Calculated properties

## InGaAs2 in I-42d
r²SCAN+rVV10 results
net moment: 0.0 μB per atom

## V2Ru3Pd3 in Pmmm
r2SCAN results
net moment: 0.0 μB per atom

## GdCo2Ge2 in I4/mmm, on the lattice of NpCo2Ge2
HSE06 results
remark: doubtful: the cell isn't fully relaxed
net moment: 1.4 μB per atom

## CsGdTeSe in P63mc
r²SCAN+rVV10 results
net moment: 0.0 μB per atom

## CeNiC2 in Amm2
r2SCAN results
remark: the magnetic order is undecided
net moment: 0.0 μB per atom

## FeNi2P in Pnma
r2SCAN results
net moment: 0.8 μB per atom

## Hf2Cu2Ga3 in Cmmm
r2SCAN results
net moment: 0.0 μB per atom

## BiNbO4 in Cc
r²SCANh results
net moment: 0.0 μB per atom

## Co2AsP in P21/m
r2SCAN results
net moment: 0.2 μB per atom

## Cr3Si4 in I4/mmm
r2SCAN results
net moment: 0.0 μB per atom

## Nb6Mn6Zn2GeSi3 in P-6
r2SCAN results
net moment: 0.9 μB per atom

## VCo7 in P-6m2
PBEsol results
remark: doubtful
net moment: 0.9 μB per atom

## FeIr4In3 in P4/mmm, +1.2% biaxial strain in the (001) plane
HSE06 results
net moment: 0.6 μB per atom

## Cs2MnCdBr6 in P-6m2, SL with (m, n) = (2, 2)
LDA+U results
remark: not the ground state
net moment: 0.5 μB per atom

## Sc4PdGa in Cm
r2SCAN results
net moment: 0.3 μB per atom

## Nb2VSb in Ama2
r2SCAN results
net moment: 0.0 μB per atom

## MgS5Br4 in P1
r²SCAN+rVV10 results
net moment: 0.0 μB per atom

## VF2Cl2 in P2/c
optB88-vdW+SOC results
net moment: 0.2 μB per atom

## breithauptite (nickel antimonide)
r2SCAN results
net moment: 0.0 μB per atom

## SrPd2In in Pnma
r²SCAN+rVV10 results
net moment: 0.0 μB per atom

## Fe3N2 (100) surface in Pnma, 8.5 Å thick
PBEsol results
remark: doubtful
net moment: 0.6 μB per atom

## Ti7Pd in I4/mmm
r2SCAN results
net moment: 0.0 μB per atom

## MnCuGa2 in P4/mmm
r2SCAN results
net moment: 0.8 μB per atom

## Mn7As10O18Br8 in P-1
r²SCAN+U+rVV10 results
remark: the magnetic order is undecided
net moment: 0.1 μB per atom

## Ba3Ni2O6 in I4/mmm
r2SCAN results
remark: the magnetic order is undecided
net moment: 0.0 μB per atom

## Li3MnV2Se6 in C2/m
r2SCAN results
net moment: 0.7 μB per atom

## MnCo2Al in Fm-3m, +0.8% biaxial strain parallel to (110)
v2-sregTM results
net moment: 1.0 μB per atom
measured: MnCo2Al (Fm-3m): net moment 1 μB/atom (at 4.2 K, by magnetometry, on a polycrystal)

## NaSrTa2O6F in Imma
r2SCAN results
net moment: 0.0 μB per atom

## TlCr5S8 in C2/m
r2SCAN results
net moment: 0.0 μB per atom

## KGdSiTe4 in P21
r²SCAN+rVV10 results
net moment: 1.0 μB per atom

## CeCuHf2N4 in Cmcm, +0.8% biaxial strain in the (001) plane
PBEsol results
net moment: 0.1 μB per atom

## ZrCo2Ni4 (101) surface in I4/mmm, 3.7 Å thick
AM05 results
net moment: 0.6 μB per atom